With r2SCAN+U+rVV10, we obtain for VMoO5 (space group No. 8) a calculated energy gap of 1.17 eV. In the lab, VMoO5 (P4/n) shows a band gap of 1.6 eV (photoacoustic spectroscopy). Calculations on Sc3InSe4 (space group No. 12) (spin-unpolarized) with r2SCAN+rVV10 yield a V/N of 23.1 A^3/atom. With r2SCAN meta-GGA, we obtain for Ba3Ca2Si2N6 (space group No. 15) an electron band mass of 0.62 m_e. With r2SCAN+rVV10 with HSE06 band edges, we obtain for Pnma Ca2Sn(100) on top of R-3c Ga2O3(10-11) a valence-band offset (film minus the substrate) of 4.38 eV and a conduction-band offset (film minus the substrate) of 0.12 eV. With r2SCAN+U, we obtain for InGaVF6 (space group No. 149) a magnetic moment of 0.00 Bohr magnetons per atom. Calculations on TmP5 (space group P21/m) with r2SCAN meta-GGA yield a first moment of the normalized thulium partial phonon density of states of 102 cm⁻¹ and a first moment of the normalized phosphorus partial phonon density of states of 306 cm⁻¹. With r2SCAN+rVV10, we obtain for P3121 BeF2(10-11) on P21/c La2SiO5(010) a work of separation per unit area of 1.21 J/m^2, a shortest film–substrate distance of 1.53 Å and an interfacial dipole of 0.78 eV. Calculations on Sc2AuGe (space group No. 11) with r2SCAN meta-GGA yield a Ge quadrupolar coupling constant CQ (absolute value) of 2.37 MHz and a maximum germanium nuclear quadrupole resonance (NQR) frequency of 0.363 MHz.